Calculations on ε-ZrH2 in I4/mmm with PET-OMAD-S (machine-learned potential) yield a lowest q = 0 optical phonon frequency ν$_{opt}$ (minus sign if imaginary) of 1066 cm^-1, a coefficient of linear expansion at 300 K averaged over the three principal axes of 11.28 ppm/K, a Grüneisen parameter at 300 K of 2.276, a constant-pressure heat capacity at 300 K of 30.90 J/(mol K) and a standard entropy at 298.15 K of 35.22 J/(mol K). Experiment gives it a linear thermal expansion coefficient of 9.3 10⁻⁶/K (polycrystal, 297 to 573 K, X-ray diffraction), a heat capacity of 31 J/(mol K) (single crystal, 298 K) and a standard entropy of 35 J/(mol K) (single crystal, 298 K).

Calculations on ilmenite-type MgGeO3 in R-3 with PBEsol yield a lowest q = 0 optical phonon frequency ν$_{opt}$ (minus sign if imaginary) of 197.3 cm^-1, a coefficient of linear expansion at 300 K averaged over the three principal axes of 7.492 ppm/K, an in-plane (⊥ c) coefficient of linear thermal expansion at 300 K of 6.678 ppm/K, a linear thermal expansion coefficient parallel to the c axis at 300 K of 9.121 ppm/K, a Grüneisen parameter at 300 K of 1.300 and a constant-pressure heat capacity at 300 K of 90.30 J/(mol K). Experimentally, it has a linear thermal expansion coefficient of 7.77 10⁻⁶/K (333 K, X-ray powder diffraction) and a linear thermal expansion coefficient of 6.84 10⁻⁶/K (in the basal plane, 315 K, X-ray powder diffraction).

Calculations on In$_{2}$PAs in P$\bar{4}$m2 with PET-OMAD-S (machine-learned potential) yield a lowest q = 0 optical phonon frequency ν$_{opt}$ (minus sign if imaginary) of 58.00 cm^-1, a coefficient of linear expansion at 300 K averaged over the three principal axes of 4.632 ppm/K, a Grüneisen parameter at 300 K of 0.570, a constant-pressure heat capacity at 300 K of 93.16 J/(mol K) and a standard entropy at 298.15 K of 143.08 J/(mol K).

Calculations on monoclinic zirconium dioxide (ZrO2) in P2$_{1}$/c with PBEsol yield a lowest q = 0 optical phonon frequency ν$_{opt}$ (minus sign if imaginary) of 106.1 cm^-1, a coefficient of linear expansion at 300 K averaged over the three principal axes of 5.616 ppm/K, a Grüneisen parameter at 300 K of 1.068, a constant-pressure heat capacity at 300 K of 56.91 J/(mol K) and a standard entropy at 298.15 K of 50.25 J/(mol K). In the lab, it shows a linear thermal expansion coefficient of 8 10⁻⁶/K (monoclinic, 298 to 1353 K), a heat capacity of 56.1 J/(mol K) (baddeleyite, 298 K) and a standard entropy of 50.6 J/(mol K) (monoclinic, 298 K).

With PBEsol, we obtain for GaAl$_{2}$As$_{3}$ in I$\bar{4}$m2 a lowest q = 0 optical phonon frequency ν$_{opt}$ (minus sign if imaginary) of 78.07 cm^-1, a coefficient of linear expansion at 300 K averaged over the three principal axes of 4.642 ppm/K, a Grüneisen parameter at 300 K of 0.605, a constant-pressure heat capacity at 300 K of 135.18 J/(mol K) and a standard entropy at 298.15 K of 177.12 J/(mol K).

With PET-OMAD-S (machine-learned potential), we obtain for MoB-type tungsten monoboride (WB) a lowest q = 0 optical phonon frequency ν$_{opt}$ (minus sign if imaginary) of 118.4 cm^-1, a coefficient of linear expansion at 300 K averaged over the three principal axes of 7.317 ppm/K, a Grüneisen parameter at 300 K of 2.239, a constant-pressure heat capacity at 300 K of 38.54 J/(mol K) and a standard entropy at 298.15 K of 43.08 J/(mol K). Measurements on it find a linear thermal expansion coefficient of 6.9 10⁻⁶/K (ceramic), a heat capacity of 33.52 J/(mol K) (298.16 K) and a standard entropy of 33.1 J/(mol K) (tetragonal, 298 K).

Calculations on L10 NbIr with PET-OMAD-S (machine-learned potential) yield a lowest q = 0 optical phonon frequency ν$_{opt}$ (minus sign if imaginary) of 148.9 cm^-1, a coefficient of linear expansion at 300 K averaged over the three principal axes of 8.536 ppm/K, an in-plane (⊥ c) coefficient of linear thermal expansion at 300 K of 5.250 ppm/K, a linear thermal expansion coefficient parallel to the c axis at 300 K of 15.11 ppm/K, a Grüneisen parameter at 300 K of 2.515 and a constant-pressure heat capacity at 300 K of 48.82 J/(mol K).

With PBEsol, we obtain for antifluorite Rb2S in Fm-3m a lowest q = 0 optical phonon frequency ν$_{opt}$ (minus sign if imaginary) of 82.32 cm^-1, a coefficient of linear expansion at 300 K averaged over the three principal axes of 28.01 ppm/K, a Grüneisen parameter at 300 K of 1.386, a constant-pressure heat capacity at 300 K of 75.78 J/(mol K) and a standard entropy at 298.15 K of 141.39 J/(mol K). When it is measured, the standard entropy is 134 J/(mol K) (cubic, 298 K).

Calculations on Ga$_{2}$AlAs$_{3}$ in I$\bar{4}$m2 with PBEsol yield a lowest q = 0 optical phonon frequency ν$_{opt}$ (minus sign if imaginary) of 69.27 cm^-1, a coefficient of linear expansion at 300 K averaged over the three principal axes of 5.440 ppm/K, a Grüneisen parameter at 300 K of 0.686, a constant-pressure heat capacity at 300 K of 137.64 J/(mol K) and a standard entropy at 298.15 K of 187.92 J/(mol K).

Calculations on TiNiGe half-Heusler with PET-OMAD-S (machine-learned potential) yield a lowest q = 0 optical phonon frequency ν$_{opt}$ (minus sign if imaginary) of 241.3 cm^-1, a coefficient of linear expansion at 300 K averaged over the three principal axes of 8.690 ppm/K, a Grüneisen parameter at 300 K of 1.494, a constant-pressure heat capacity at 300 K of 68.67 J/(mol K) and a standard entropy at 298.15 K of 78.54 J/(mol K).

Calculations on RhIrAl$_{2}$ in P4/mmm with PBEsol yield a lowest q = 0 optical phonon frequency ν$_{opt}$ (minus sign if imaginary) of 124.7 cm^-1, a coefficient of linear expansion at 300 K averaged over the three principal axes of 8.198 ppm/K, a Grüneisen parameter at 300 K of 2.018, a constant-pressure heat capacity at 300 K of 90.88 J/(mol K) and a standard entropy at 298.15 K of 104.48 J/(mol K).

With PET-OMAD-S (machine-learned potential), we obtain for L12 NbIr$_{3}$ a lowest q = 0 optical phonon frequency ν$_{opt}$ (minus sign if imaginary) of 136.2 cm^-1, a coefficient of linear expansion at 300 K averaged over the three principal axes of 6.039 ppm/K, a Grüneisen parameter at 300 K of 2.042, a constant-pressure heat capacity at 300 K of 96.24 J/(mol K) and a standard entropy at 298.15 K of 135.32 J/(mol K).

Calculations on dicalcium plumbide (Ca2Pb) in Fm$\bar{3}$m with PBEsol yield a lowest q = 0 optical phonon frequency ν$_{opt}$ (minus sign if imaginary) of 127.7 cm^-1, a coefficient of linear expansion at 300 K averaged over the three principal axes of 15.41 ppm/K, a Grüneisen parameter at 300 K of 1.264, a constant-pressure heat capacity at 300 K of 73.83 J/(mol K) and a standard entropy at 298.15 K of 126.21 J/(mol K). When Ca2Pb (Pnma) is measured, the standard entropy is 25.2 cal/(mol K) (298 K).

With PET-OMAD-S (machine-learned potential), we obtain for zinc(II) oxide (ZnO) a lowest q = 0 optical phonon frequency ν$_{opt}$ (minus sign if imaginary) of 86.12 cm^-1, a coefficient of linear expansion at 300 K averaged over the three principal axes of 4.117 ppm/K, a Grüneisen parameter at 300 K of 0.618, a constant-pressure heat capacity at 300 K of 40.56 J/(mol K) and a standard entropy at 298.15 K of 45.86 J/(mol K). When it is measured, the linear thermal expansion coefficient is 6.84 10⁻⁶/K (hexagonal), the Grüneisen parameter is 0.66 (298 K), the heat capacity is 40.3 J/(mol K) (298.15 K, evaluated compilation) and the standard entropy is 10.4 cal/(mol K) (298 K, heat capacity integration).

With PET-OMAD-S (machine-learned potential), we obtain for tetragonal PTO (PbTiO3) (at 5 GPa) a lowest q = 0 optical phonon frequency ν$_{opt}$ (minus sign if imaginary) of 62.99 cm^-1, a coefficient of linear expansion at 300 K averaged over the three principal axes of 2.389 ppm/K, a Grüneisen parameter at 300 K of 0.331, a constant-pressure heat capacity at 300 K of 102.25 J/(mol K) and a standard entropy at 298.15 K of 125.70 J/(mol K). When PbTiO3 (P4mm) at ambient pressure is measured, the linear thermal expansion coefficient is -4.5 10⁻⁶/K (298 to 623 K) and the heat capacity is 104.4 J/(mol K) (298 K). When PbTiO3 (distorted CaTiO3 type, P4mm) at ambient pressure is measured, the standard entropy is 26.75 cal/(mol K) (298 K).

Calculations on LiMgPdSn in F$\bar{4}$3m with PET-OMAD-S (machine-learned potential) yield a lowest q = 0 optical phonon frequency ν$_{opt}$ (minus sign if imaginary) of 128.6 cm^-1, a coefficient of linear expansion at 300 K averaged over the three principal axes of 18.27 ppm/K, a Grüneisen parameter at 300 K of 1.848, a constant-pressure heat capacity at 300 K of 94.36 J/(mol K) and a standard entropy at 298.15 K of 129.12 J/(mol K).